Calculated properties

Sr2ZrTaO6 in Fm-3m; MACE-MPA-0 (machine-learned potential); lowest ω_opt(Γ) (< 0 if imaginary): -138.9 cm^-1
Rh(110) [Fm-3m] grown on CuAlS2(110) [I-42d]; r²SCAN+rVV10; closest atomic contact across the interface: 2.22 angstrom; interfacial dipole shift: -0.37 eV
La6RuRhIn2 in R-3; DFT-r2SCAN; resistivity × MFP, worst axis: 36.9 ×10⁻¹⁶ Ω m²
FeLa2TiO6 in P21/c; r²SCAN+rVV10; max. atomic spin moment m_s: 3.529 Bohr magnetons
MgCuAgAu in F-43m; DFT-r2SCAN; ω_p: 8.56 eV; square root of the mean-square Fermi velocity: 12.6 ×10⁵ m/s; bulk resistivity × electron mean free path: 8.52 ×10⁻¹⁶ Ω m²
Y2FeGaC in P4/mmm; r²SCAN+SOC; m_orb(Fe) for M ∥ c: 0.058 Bohr magnetons
EuIr2P2 in P3_221; DFT-r2SCAN (remark: without LO-TO splitting); maximum zone-center phonon frequency (no LO-TO splitting): 505 cm^-1
YCuS2 in Pnma; r²SCAN+rVV10; bulk modulus K: 80 GPa
lakargiite (CaZrO3); DFT-r2SCAN; electron polaron coupling constant α: 2.77; electron polaron binding energy: 213 meV; hole Fröhlich parameter α_h: 3.84; polaron binding energy E_p (holes): 304 meV; average longitudinal optical (LO) phonon energy: 74 meV
CaMg2Ag2Sn2 in R-3m, (10-11) surface plane, terminated by half a layer of Sn over Mg and, on the other side, terminated by half a layer of Sn over Ag; DFT-r2SCAN; average surface energy: 0.83 J m⁻²; half the trace of the mean surface stress tensor (tensile positive): 0.6 N/m
Ti4Ge2SnPb in P2/m; DFT-PBEsol; mean density of states in a window of roughly ±0.2 eV centred on E_F: 0.648 states/eV per atom; modulus of rigidity (Hill average): 30.85 GPa; modulus of elasticity (Hill average): 83.88 GPa; Hill-averaged Poisson ratio: 0.359; v_L (polycrystal): 4.408 km/s; aggregate shear-wave velocity V_S: 2.065 km/s
CuTaF6 in R-3; DFT-r2SCAN; K/μ: 1.79; v_l: 2.30 km/s; sound velocity v_T (shear mode): 1.30 km/s; mean sound velocity v_m: 1.45 km/s; Θ_D: 179 K; minimum lattice thermal conductivity: 0.47 W m⁻¹ K⁻¹
EuCuSF in P4/nmm; DFT-r2SCAN; V/N: 16.3 Å³/atom [experiment: volume = 16.85 Å³/atom (diffraction)]
4H-SiC(0001)/TiC(111) heterointerface with S atoms occupying C sites, 3.05×10¹⁴ per cm²; DFT-HSE06 (remark: a lone dopant may differ; an idealized interface; the same calculation in r2SCAN failed its lab check on Si and Ge); segregation energy from bulk 4H-SiC: -3.28 eV; energy of segregation to the interface from within TiC: 0.18 eV; ΔE_part (4H-SiC → TiC): -3.46 eV; change in n-type Schottky barrier height (doped − undoped): -0.10 eV
Tb3CuSiS7 in P6_3; DFT-r2SCAN; K/μ: 1.92; v_l: 4.86 km/s; sound velocity v_T (shear mode): 2.70 km/s; mean sound velocity v_m: 3.00 km/s; Θ_D: 329 K; minimum lattice thermal conductivity: 0.77 W m⁻¹ K⁻¹
Sr2CuAl in Amm2; DFT-r2SCAN; principal component of the electric field gradient at the copper site: -3.00 ×10²¹ V/m²; η of the EFG at Cu: 0.57; modulus of the copper nuclear quadrupole coupling e²Qq/h: 16.0 MHz; maximum copper nuclear quadrupole resonance (NQR) frequency: 8.40 MHz; principal component of the electric field gradient at the aluminum site: -1.03 ×10²¹ V/m²; η of the EFG at Al: 0.86
SrYAl in Cmcm; DFT-r2SCAN; net magnetization: 0.28 μB/atom
NaLiAgP in F-43m; PET-MAD-S 1.6 (machine-learned potential); bulk modulus K: 55 GPa
Mn2IrPt9 in P4/mmm; DFT-r2SCAN; net magnetization: 0.00 μB/atom
ZrInAl2 in I-4m2; rev-vdW-DF2; ΔH_f: -0.36 eV atom⁻¹
Li2AgReCl8 in P2/m; r²SCAN+rVV10; principal component of the electric field gradient at the rhenium site: -4.53 ×10²¹ V/m²; η of the EFG at Re: 0.22; modulus of the rhenium nuclear quadrupole coupling e²Qq/h: 213 MHz; maximum rhenium nuclear quadrupole resonance (NQR) frequency: 63.2 MHz
B4P3Sb in P3m1, +1% uniaxial strain along [1-100]; BEEF-vdW; E_strain: 1.275 meV/atom; uniaxial tensile stress (negative in compression): 3.105 GPa
Mn5O8 in C2/m; r²SCAN+U; bulk modulus K: 86 GPa
XeF4 in I4/m, at 4 GPa; r²SCAN+D3(BJ)-ATM; V/N: 13.5 Å³/atom
ordered InAs0.5P0.5 in P4/nmm, 2 + 2 superlattice; HSE12; mean density of states in a window of roughly ±0.4 eV centred on E_F: 0.380 states/eV per atom
Ni2GaAl4 in R-3m; DFT-r2SCAN; 3p-projected electron count per Al site in the occupied bands: 2.1; centroid of the occupied Al 3p PDOS (E_F = 0): -3.54 eV
β-Ga2O3, silicon dopant on a gallium site paired with a sulfur dopant on an oxygen site; DFT-HSE06 (remark: S_O–Si_Ga(+7) may not be converged; the host may rearrange around S_O–Si_Ga(+7); S_O(+4) may not be converged; the host may rearrange around S_O(+4)); E_b (energy released on pairing) for (S_O-Si_Ga)^{•••••••} formed from S_O^{••••} + Si_Ga^{•} + 2 h⁺: -1.20 eV
MnTe in F-43m; r²SCAN+rVV10; ΔE_hull: 29 meV/atom; atomization energy per atom: 3.52 eV atom⁻¹; mass density: 4.91 g/cm3; formation energy with SOC: -0.529 eV atom⁻¹ [experiment: MnTe (P63/mmc): cohesive energy = 585 kJ/mol (heats of formation), formation enthalpy = -26.6 kcal/mol, or -0.577 eV/atom (298 K, calorimetry); MnTe (hexagonal, P63/mmc): density = 6 g/cm³ (298 K)]
NbSeTe in R3m, 2D form, 2 layers; rVV10; cleavage energy: 0.52 J m⁻²
LaNCl3 in P-1; r²SCAN+SOC; magnitude of the valence-band spin splitting: 0.00 meV; linear-in-k valence-band spin-splitting parameter: 0.00 eV Å; SOC-induced conduction-band spin splitting: 0.00 meV; spin-splitting coefficient α_CB: 0.00 eV Å
Tl3IrCl6 in P21/c; r²SCAN+rVV10; interband spacing to the next-higher band at the electron band edge: 0.18 eV; minimum VB1–VB2 splitting over states near the VBM: 0.00 eV; lowest hole effective mass in any crystal direction: 1.34 m0; m_h* along the heaviest direction: 4.26 m0; energy separation between the VBM and the opposite-spin valence band edge: 0.00 eV; energy separation between the highest and second-highest valence bands at the VBM k-point: 0.13 eV
K2Mg2SbAs in P4mm; r²SCAN+rVV10 shifted to the HSE06 gap; real part of the refractive index at 589 nm with the electric field perpendicular to c: 3.03; refractive index along the c axis at 589 nm: 2.98